| formula | unit-cell volume, lab-measured |
|---|---|
| Sr2CrOsO6 (double perovskite, Fm-3m, 40 atoms per cell) | 478.9 Å³, or 11.97 Å³ per atom |
| Sr3V2O8 (trigonal R-3m, R-3m, hexagonal axes, 39 atoms per cell, 300 K, powder XRD) | 550.5 Å³, or 14.12 Å³ per atom |
| ThMo2Si2C (tetragonal CeCr2Si2C-type, P4/mmm, Z = 1, 300 K, powder XRD) | 95.84 Å³, or 15.97 Å³ per atom |
| Na2Si2O5 (I41/a, 72 atoms per cell, diffraction) | 1011 Å³, or 14.04 Å³ per atom |